Crystal  Symmetry  Case  Functional  Remark  Result  measured
CoY  P63/mmc, hexagonal  -  r²SCAN  -  D_calc 5.87 g/cm3; cohesive energy 4.52 eV/atom; N(EF) 0.534 per eV per atom  -
Pu2PaCs3Se6  C2/m, monoclinic  -  r²SCAN+rVV10  -  ⟨q_Bader⟩(Cs) 0.77 e; ⟨q_Bader⟩(Pa) 2.08 e; ⟨q_Bader⟩(Pu) 1.63 e; ⟨q_Bader⟩(Se) -1.27 e  -
Al2Mn  Fd-3m, cubic  -  r²SCAN  -  avg. Bader vol. (Mn) 19.5 Å3; avg. Bader vol. (Al) 12.4 Å3  -
PbCsI2Br  I4/mcm, tetragonal  -  r²SCAN shifted to the HSE06 gap with spin–orbit coupling  -  ordinary-ray index of refraction at a wavelength of 589 nm 2.78; refractive index nc at 589 nm 2.48  -
Al3La2  Cmce, orthorhombic  -  r²SCAN  -  g(EF) 0.69 per eV per atom  -
amorphous WO3  -  interstitial Ti, mean over sites  r²SCAN  the same calculation in HSE06 failed its lab check; a learned potential made the glass  transition level ε(+4/+3) measured from the VBM 2.20 eV  -
Zr2MoCN  C2  -  MACE-MPA-0 (machine-learned potential)  without LO-TO splitting  highest optical phonon frequency at Γ 515 cm^-1  -
CsGeI3  R3m  -  optB88-vdW  -  calculated lowest direct bandgap 0.91 eV  band gap = 1.51 eV (20 K, band-edge photoluminescence peak)
Sn2InLa2  P4/mbm, tetragonal  -  r²SCAN  -  free-carrier plasma energy without interband screening 3.00 eV; minimum unscreened ħω_p over polarizations 2.80 eV; lowest plasmon energy 12.67 eV; solar absorptance at zero transmittance 45 %; visible light transmission (VLT) through a 10 nm film 22 %; width of the energy range where the principal components of Re ε differ in sign 0.00 eV  -
κ-Al2O3  -  at 600 kelvin  r²SCAN  -  frequency at 50% cumulative lattice thermal conductivity for 100 nm grains 123 cm^-1; frequency at 90% cumulative lattice thermal conductivity for 100 nm grains 426 cm^-1  -
Zn3O9S2  P21/m, monoclinic  electrons  HSE06 with spin–orbit coupling  -  thermoelectric power (TEP) at 300 K with doping of 1e+18 per cubic centimetre -393 uV/K; thermoelectric power (TEP) at 300 K with doping of 1e+19 per cubic centimetre -203 uV/K; thermoelectric power (TEP) at 300 K with doping of 1e+20 per cubic centimetre -63 uV/K  -
Co5MoZr6  Cmmm, orthorhombic  -  r²SCAN  -  avg. Bader vol. (Zr) 14.5 Å3; avg. Bader vol. (Mo) 22.1 Å3; avg. Bader vol. (Co) 18.6 Å3  -